Calculated properties

r2SCAN run on Ag2Sc2GeO6 (C2/m), at 300 K finished: κ_L,a = 10 W/(m K), lattice thermal conductivity along the b axis = 9.5 W/(m K), lattice part of the thermal conductivity along c = 17 W/(m K)
r2SCAN+rVV10 run on Rb4AuBr7 (C2/m) finished: computed energy band gap = 0.0 eV
GFN1-xTB (tight binding) run on CuAu-type InGaP2, +1% [001] uniaxial strain finished: atomic volume = 24 Å3/atom
PBEsol run on Ru2PtPd (P4/mmm), on the lattice of Fe2PtPd (remark: without LO-TO splitting) finished: highest-frequency Γ mode without LO–TO splitting = 255 cm⁻¹
r2SCAN+U run on Ba2MnTaO6 (I4/mmm) finished: ΔH_f = -3.1 eV per atom
r2SCAN run on Ta2Ru3Zn (P4/mmm) finished: principal component of the electric field gradient at the tantalum site = 9.31 ×10²¹ V/m², Ta-site field-gradient asymmetry parameter = 0.00, magnitude of C_Q(Ta) = 713 MHz, highest ν_NQR(Ta) = 153 MHz, principal component of the electric field gradient at the zinc site = -1.83 ×10²¹ V/m², Zn-site field-gradient asymmetry parameter = 0.00
r2SCAN+rVV10 run on CsBr2 (I4/mmm) finished: m_e* (∥ ab) = 7.9 m_e, c-axis electron effective mass = 0.56 m_e
r2SCAN run on NaBa4B10O18ClF2 (P21/c) finished: average atomic basin volume of sodium from Bader analysis = 8.2 Å³, average atomic basin volume of barium from Bader analysis = 24.6 Å³, average atomic basin volume of boron from Bader analysis = 1.3 Å³, average atomic basin volume of oxygen from Bader analysis = 14.1 Å³, average atomic basin volume of chlorine from Bader analysis = 35.5 Å³, average atomic basin volume of fluorine from Bader analysis = 15.8 Å³
r2SCAN+rVV10 run on C9H10ClNO3 (Cc) (remark: elastically unstable) finished: density ρ = 1.62 g/cm^3
r2SCAN+rVV10 run on Ba3HfSnSe4S3 (P63) finished: atomic volume = 31 Å3/atom
r2SCAN run on MnNi2 (I4_1/amd) finished: density ρ = 8.30 g/cm^3, energy above the lowest-energy combination of other phases = 41 meV/atom, cohesive energy of the solid = 4.35 eV per atom, Fermi-level density of states = 0.51 per eV per atom
r2SCAN+rVV10 run on AgCuCdSiSe4 (I-4) finished: bulk modulus K = 63 GPa
r2SCAN run on TbNi2B2C (I4/mmm) finished: atomic volume = 11 Å3/atom; vs experiment: volume = 10.96 Å³/atom (diffraction)
r2SCAN run on Pd4Pt7Sb (C2/m) finished: atomic volume = 16 Å3/atom
r2SCAN+U+rVV10 run on Rb3Cu2VCl9 (P-3m1) finished: principal component of the electric field gradient at the copper site = 0.30 ×10²¹ V/m², Cu-site field-gradient asymmetry parameter = 0.00, magnitude of C_Q(Cu) = 1.59 MHz, highest ν_NQR(Cu) = 0.797 MHz, principal component of the electric field gradient at the vanadium site = 7.28 ×10²¹ V/m², V-site field-gradient asymmetry parameter = 0.00
r2SCAN run on Ba2Au3As (Fmmm) finished: color coordinate L* = 72, CIE 1976 a* coordinate = 5, yellowness (b*) = 7, chroma C* = 9
r2SCAN+rVV10 run on I41/amd MoB(001) on I41/amd WB(001) finished: interface separation energy = 6.15 J m⁻², minimum atom–atom distance between film and substrate = 1.87 Å, contact potential difference = 0.0205 eV
r2SCAN run on Ce2(CN2)NCl (Cmmm) finished: magnetic moment = 0.3 Bohr magnetons per atom
r2SCAN run on Mg4RhAg2 (R-3m) finished: stiffness coefficient c11 = 110 GPa, stiffness coefficient c12 = 53.8 GPa, stiffness coefficient c13 = 45.7 GPa, stiffness coefficient c33 = 99.6 GPa, stiffness coefficient c44 = 27.9 GPa, stiffness coefficient c14 = -2.8 GPa
r2SCAN run on MAB phase Mn2AlB2 (Cmmm) finished: ΔH_f = -0.4 eV per atom
r2SCAN run on HfIr (P2_1/m) finished: atomic volume = 18 Å3/atom
r2SCAN+U run on olivine MgFeSiO4 finished: maximum phonon frequency = 1050 cm⁻¹, highest LO phonon frequency at Γ = 1050 cm⁻¹, average phonon frequency = 440 cm⁻¹, Debye temp. (from avg. phonon frequency) = 845 K, maximum phonon gap = 196 cm⁻¹, vibrational zero-point energy = 81.9 meV/atom; vs experiment: Debye temperature = 800 K (olivine (α), 350 to 700 K, calorimetric, mean over 350-700 K, from heat capacity)
r2SCAN run on La8ScMg2 (C2/m) finished: atomic volume = 34 Å3/atom
r2SCAN run on calcium hafnate (CaHfO3) (P4mm) (remark: signs depend on the cell's orientation) finished: second-harmonic generation coefficient d31 = 2.74 pm/V, second-harmonic generation coefficient d33 = 1.62 pm/V
r2SCAN run on YNi4GaAl2 (R-3m), (10-10) surface, d_slab = 4.6 Å finished: avg. NN distance r_NN = 2.388 Å, film thickness measured between the outermost atomic centers = 3.891 Å, separation of the closest pair of atoms = 2.269 Å
r2SCAN run on Ba4PdO6 (R-3c), at T = 600 K finished: single-grain lattice thermal conductivity κ_l (a axis, 100 nm grain) = 1.3 W/(m K), phonon thermal conductivity in the b direction inside one 100 nm grain = 1.3 W/(m K), c-axis κ_ph within one 100 nm crystallite = 1.6 W/(m K)
MACE-MPA-0 (machine-learned potential) run on Ge5SSe3Te (R3m) finished: lowest Γ-point phonon frequency excluding acoustic modes (imaginary reported as negative) = 34.60 cm⁻¹
r2SCAN shifted to the HSE06 gap run on Cs3Y2(NH2)9 (R-3c) finished: RI (long-wavelength limit) = 1.71, high-frequency dielectric constant = 2.91, real part of the complex refractive index at 589 nm = 1.74, optical anisotropy Δn in the long-wavelength limit = 0.007, optical anisotropy Δn (589 nm) = 0.007, Abbe number = 33
r2SCAN run on Li5BeMn2N3S (Pc) finished: density ρ = 2.88 g/cm^3, energy above the lowest-energy combination of other phases = 107 meV/atom, cohesive energy of the solid = 3.77 eV per atom
r2SCAN run on ReBe2 (P6_3/mmc) finished: electronic density of states at the Fermi level N(E_F) = 0.33 per eV per atom
r2SCAN run on Li2SrNpF8 (C2) finished: bulk modulus K = 69 GPa
HSE06 with spin–orbit coupling run on Ga8As7P (F-43m), negative charge carriers (e⁻) finished: Seebeck coefficient at 300 K and a carrier concentration of 1e+18 cm⁻³ = -174 uV/K, Seebeck coefficient at 300 K and a carrier concentration of 1e+19 cm⁻³ = -53 uV/K, Seebeck coefficient at 300 K and a carrier concentration of 1e+20 cm⁻³ = -84 uV/K